DFT results

Q: What does r²SCAN+U give for MnP4O11 (P-1, triclinic)?
A: The magnetic moment per atom is 0.0 μ_B/atom.

Task: estimate the DFT-PBEsol result for Co2Pt (C2/m) (spins up-up-down-down).
Answer: magnetic moment per atom 0.0 μ_B/atom

Task: estimate the r²SCAN+U result for RbMnIO6 (P312, trigonal) (remark: the magnetic order is undecided).
Answer: magnetic moment per atom 0.3 μ_B/atom

Q: What does DFT-r2SCAN give for Ti2Mn2RhIrSi2 (P-4m2, tetragonal)?
A: The magnetic moment per atom is 0.0 μ_B/atom.

Task: estimate the DFT-HSE06 result for SrMg2NiF8 (P2/m, monoclinic).
Answer: magnetic moment per atom 0.2 μ_B/atom

Q: What does r²SCAN+U give for BaMn2(PO4)2 (R-3)?
A: The magnetic moment per atom is 0.0 μ_B/atom.

Q: What does DFT-r2SCAN give for La3Hf4N3 (P21/c, monoclinic)?
A: The magnetic moment per atom is 0.0 μ_B/atom.

Task: estimate the DFT-r2SCAN result for Sc6Si (R-3, rhombohedral).
Answer: magnetic moment per atom 0.0 μ_B/atom

Task: estimate the DFT-r2SCAN result for CoNi2OsIr2Pt4 (P4/mmm, tetragonal) (remark: the magnetic order is undecided).
Answer: magnetic moment per atom 0.0 μ_B/atom

Q: What does r²SCAN+U+rVV10 give for LiCuO2 (I41/amd, tetragonal)?
A: The magnetic moment per atom is 0.0 μ_B/atom.

Q: What does r²SCAN+rVV10 give for C5H3ClCuN2O2 (Pc)?
A: The magnetic moment per atom is 0.0 μ_B/atom.

Task: estimate the DFT-r2SCAN result for AgRh2F11 (I4/mcm, tetragonal).
Answer: magnetic moment per atom 0.3 μ_B/atom

Q: What does DFT-r2SCAN give for Lu7Nb8VC16 (P-1, triclinic)?
A: The magnetic moment per atom is 0.0 μ_B/atom.

Q: What does HSEsol give for Fe3Sn (P63/mmc, hexagonal) (+0.5% isotropic strain within the (10-10) plane)?
A: The magnetic moment per atom is 2.1 μ_B/atom.
As measured, Fe3Sn (P63/mmc) has a net moment of 1.7 μB/atom (at 2 K, by SQUID magnetometry, on a single crystal).

Q: What does DFT-r2SCAN give for MgVO2 (C2/m, monoclinic)?
A: The magnetic moment per atom is 0.0 μ_B/atom.

Task: estimate the DFT-r2SCAN result for Ti4MoGe3 (I4/mcm, tetragonal).
Answer: magnetic moment per atom 0.0 μ_B/atom